{"formula": "PdAsS", "sg": "P2₁3", "xc": "PBEsol", "mean density of states in a window of roughly ±0.4 eV centred on E_F [states/eV per atom]": 0.438}
{"formula": "UMoO₅", "sg": "Pcca", "case": "at 600 kelvin", "xc": "r2SCAN+U", "lattice component of thermal conductivity (κ_l) [W/(m·K)]": 3.7, "phonon thermal conductivity of the isotopically pure crystal [W/(m·K)]": 3.8, "lattice thermal conductivity κ_L for 100 nm grains [W/(m·K)]": 3.1, "lattice component of thermal diffusivity [mm²/s]": 1.4, "C_V [MJ/(m³ K)]": 2.75, "mode-heat-capacity-weighted average anharmonic linewidth as a percentage of frequency": 4.6}
{"formula": "In₂GeSe", "sg": "I-42d", "xc": "G₀W₀@r2SCAN (with r2SCAN's spin-orbit coupling added)", "calculated lowest direct G₀W₀ quasiparticle gap including SOC [eV]": 0.22, "lowest direct bandgap relative to the fundamental bandgap (one-shot GW with spin-orbit interaction) [eV]": 0.00}
{"formula": "WO(P₂O₇)", "sg": "C2/m", "case": "CB electrons", "xc": "HSE06 + spin-orbit coupling", "thermoelectric power (TEP) at 300 K with doping of 1e+18 per cubic centimetre [μV/K]": -650, "thermoelectric power (TEP) at 300 K with doping of 1e+19 per cubic centimetre [μV/K]": -453, "thermoelectric power (TEP) at 300 K with doping of 1e+20 per cubic centimetre [μV/K]": -262, "thermoelectric power (TEP) at 300 K with doping of 1e+21 per cubic centimetre [μV/K]": -104}
{"formula": "C₁₆H₁₄K₂N₆O₅", "sg": "C2", "xc": "HSE06", "calculated energy band gap [eV]": 4.1}
{"formula": "Ca₂Ir₅Si₄", "sg": "Fmmm", "xc": "r2SCAN", "imaginary part of the interband dielectric function at 0.5 eV": 63, "imaginary part of the interband dielectric function at 0.75 eV": 30, "imaginary part of the interband dielectric function at 1 eV": 22, "imaginary part of the interband dielectric function at 1.25 eV": 22, "imaginary part of the interband dielectric function at 1.5 eV": 16, "imaginary part of the interband dielectric function at 2 eV": 13}
{"formula": "RuB", "sg": "P-6m2", "xc": "r2SCAN", "volumetric expansion from zero-point vibrations relative to the static lattice [% of volume]": 0.62, "average atomic volume at 300 K [Å³ per atom]": 10.14, "crystal density (300 K) [g/cc]": 9.16, "static bulk modulus B_0 [GPa]": 321, "bulk modulus at 0 K [GPa]": 314, "bulk modulus at 300 K [GPa]": 311, "measured": "bulk modulus = 261 GPa (powder)"}
{"formula": "Mo3Al8", "sg": "C2/m", "xc": "r2SCAN", "Mo 4d orbital occupancy per atom": 5.8, "occupied Mo 4d band centre relative to E_F [eV]": -2.20, "Al 3p orbital occupancy per atom": 2.1, "occupied Al 3p band centre relative to E_F [eV]": -3.96}
{"formula": "Sr2Pb3GeSb3As", "sg": "Cm", "xc": "PBEsol", "bulk modulus B [GPa]": 38}
{"formula": "YTlSSe", "sg": "P-6m2", "xc": "PBEsol", "calculated smallest valence-to-conduction band gap at the same k-point [eV]": 2.208}
{"formula": "Cs3YTa2O8", "sg": "P-3m1", "xc": "r2SCAN", "E above hull [meV atom⁻¹]": 24, "crystal binding energy relative to isolated atoms [eV per atom]": 6.10, "D_calc [g/cc]": 5.61, "formation energy E_f calculated with spin–orbit coupling (SOC) [eV per atom]": -2.903}
{"formula": "NaPbCoH₆", "sg": "F-43m", "xc": "r2SCAN", "conduction-band effective mass [m₀]": 0.60}
{"formula": "MgNi₂Sb", "sg": "Fm-3m", "xc": "PBEsol + spin-orbit coupling", "plasma frequency [eV]": 5.6, "r.m.s. band velocity at the Fermi level [×10⁶ m/s]": 0.64, "DOS at E_F summed over both spin channels [per eV per atom]": 0.42, "electron-phonon coupling strength": 0.54, "λ_tr": 0.62, "energy below which phonons contribute 50% of the transport coupling constant λ_tr [meV]": 8.7}
{"formula": "PtSeTe/WTe₂ van der Waals heterostructure", "xc": "r2SCAN+rVV10 with HSE06 band edges", "CBM of the top layer relative to the bottom layer [eV]": -0.0377}
{"formula": "Ba₂₁Al₄₀", "sg": "P31m", "xc": "r2SCAN", "ω_p [eV]": 1.24, "rms band velocity at the Fermi level [×10⁵ m/s]": 2.06, "figure of merit ρ_0λ [×10⁻¹⁶ Ω m²]": 72.6, "plasma frequency along the direction where it is lowest [eV]": 0.78, "largest principal value of ω_p [eV]": 1.42, "product of resistivity and electron mean free path along the most favourable axis [×10⁻¹⁶ Ω m²]": 57.4}
{"formula": "Sr₅Ga₃", "sg": "I4/mcm", "xc": "r2SCAN", "cell volume per atom [Å³ per atom]": 35}
{"formula": "Ta₄Pb", "sg": "P4/nmm", "xc": "r2SCAN", "calculated energy band gap [eV]": 0.0}
{"formula": "V₂CSb", "sg": "R-3m", "xc": "r2SCAN", "Sb 5p orbital occupancy per atom": 3.5, "occupied Sb 5p band centre relative to E_F [eV]": -3.97}
{"formula": "CsCaBi", "sg": "P4/nmm", "xc": "HSE06", "calculated minimum vertical gap between the valence and conduction bands [eV]": 1.81, "bandgap calculated with spin–orbit coupling (SOC) [eV]": 1.24, "calculated SOC-corrected minimum direct gap [eV]": 1.35}
{"formula": "MgHf₃N₄", "sg": "Pm-3m", "case": "applied [001]–[110] shear of +3.6%", "xc": "r2SCAN", "frequency of the lowest Γ-point optical mode (negative values denote imaginary frequencies) [cm-1]": 137.8}
{"formula": "NbIrSi", "sg": "Pnma", "xc": "r2SCAN + spin-orbit coupling", "remark": "The undoped crystal's own electrons and holes change the coefficient by 10 μV/K or more up to 10²¹ per cm³ at 300 K, up to 10²¹ at 600 K and up to 10²¹ at 900 K, and the second set's often at heavier doping and lower temperature too. Those values, of which some even have their sign reversed, hang on the overlap, and on giving electrons and holes the same relaxation time. HSE06 gives these bands no gap", "Seebeck coefficient S of the undoped material at 300 K [μV/K]": 0, "Seebeck coefficient S of the undoped material at 600 K [μV/K]": -2, "Seebeck coefficient S of the undoped material at 900 K [μV/K]": -4}
{"formula": "Ag₃Au₄Al₂", "sg": "C2/m", "xc": "r2SCAN", "ω_p [eV]": 7.22, "rms band velocity at the Fermi level [×10⁵ m/s]": 11.6, "figure of merit ρ_0λ [×10⁻¹⁶ Ω m²]": 11.3, "plasma frequency along the direction where it is lowest [eV]": 5.51, "largest principal value of ω_p [eV]": 7.95, "product of resistivity and electron mean free path along the most favourable axis [×10⁻¹⁶ Ω m²]": 9.61}
{"formula": "SrCaBi₂", "sg": "P4/mmm", "xc": "r2SCAN+rVV10", "absorption cross section per unit volume of a small sphere in water from 400 to 700 nm [μm²/μm³]": 33, "absorption cross section per unit volume of a small sphere in water from 700 to 1350 nm [μm²/μm³]": 1.6}
{"formula": "KSbTe₂", "sg": "P4mm", "xc": "r2SCAN", "enthalpy of formation [eV per atom]": -0.5}